formula, space group, case, functional, remark, result, measured
InBi5S2Se2Te5, Cm, -, HISS, -, calculated band gap 1.13 eV, -
Ba2AuTe3, "Cmcm, No. 63", -, r2SCAN+rVV10, -, Ba-5d N(EF) per eV per Ba atom 0.11; Au-5d N(EF) per eV per Au atom 0.30; Te-5s N(EF) per eV per Te atom 0.006; Te-5p N(EF) per eV per Te atom 0.66, -
RbBeMnS3, "Cmcm, No. 63", -, r2SCAN, -, E_hull 23 meV/atom; energy of cohesion 3.95 eV atom⁻¹; ρ_calc 3.18 g/cm3, -
YSc2Ru, "P4/mmm, No. 123", -, r2SCAN, -, spectral reflectance R(λ) at 450 nm 48 %; spectral reflectance R(λ) at 550 nm 50 %; spectral reflectance R(λ) at 633 nm 49 %; spectral reflectance R(λ) at 650 nm 50 %, -
RbNa7Co2O6, "C2/m, No. 12", -, r2SCAN, -, Co–O nearest-neighbor distance 1.81 Å; Na–O nearest-neighbor distance 2.23 Å; Rb–Na nearest-neighbor distance 3.09 Å, -
YNi2SbO6, "R3, No. 146", -, HSE06, -, calculated min. direct gap 4.32 eV; calculated Eg^SOC 4.22 eV, -
zircon-type erbium orthovanadate, -, -, PBEsol, -, atomic volume 12.8 Å^3/atom, volume 13.17 Å³/atom (diffraction)
C6H7NS, "Pc, No. 7", -, r2SCAN+rVV10, -, stiffness matrix element C11 47.0 GPa; stiffness matrix element C12 18.8 GPa; stiffness matrix element C13 11.4 GPa; stiffness matrix element C22 34.6 GPa; stiffness matrix element C23 15.8 GPa; stiffness matrix element C33 12.4 GPa, -
Ba2Ti2O5, Imma, -, r2SCAN+U, -, mean Bader effective charge QB of Ba 1.50 e; mean Bader effective charge QB of Ti 1.93 e; mean Bader effective charge QB of O -1.38 e, -
actinium oxybromide, "P4/nmm, No. 129", -, r2SCAN+rVV10, -, ΔHf -3.35 eV atom⁻¹, -
La2Rh2Ga, "Cmce, No. 64", -, r2SCAN, -, energy of the highest-frequency phonon mode 30 meV, -
TaW5Mo2, "Pbam, No. 55", -, r2SCAN, -, DOS(EF) 0.39 per eV per atom, -
Zn4SeS3, "R3m, No. 160", -, r2SCAN with HSE06 band edges, only lower bounds, p-type pinning energy E_pin(p) − E_VBM -0.55 eV; n-type pinning energy below the conduction band minimum 0.07 eV, -
Li2AgP2O7, "C2/c, No. 15", -, r2SCAN, -, E(VB) − E(VB−1) in the spin channel of the valence-band maximum 0.68 eV, -
Ta2NiGe, "P2_1/m, No. 11", -, r2SCAN, -, ρ_calc 13.41 g/cm3; energy above the lowest-energy combination of other phases 64 meV/atom; energy of cohesion 6.46 eV atom⁻¹; density of states at the Fermi level 0.69 per eV per atom, -
RbDyS2, "R-3m, No. 166", "substitutional Mg impurity at the Dy site, in the growth environment that most promotes this defect", r2SCAN+rVV10 with HSE06 band edges, -, charge-state +1 formation energy (EF at the VB maximum) 1.03 eV; charge-state 0 formation energy (EF at the VB maximum) 1.32 eV; charge-state -1 formation energy (EF at the VB maximum) 1.94 eV, -